The atomic electron affinity of the tantalum atom is 0.33 eV. In the gas phase, tungsten has an atomic electron affinity of 0.82 eV as a free atom.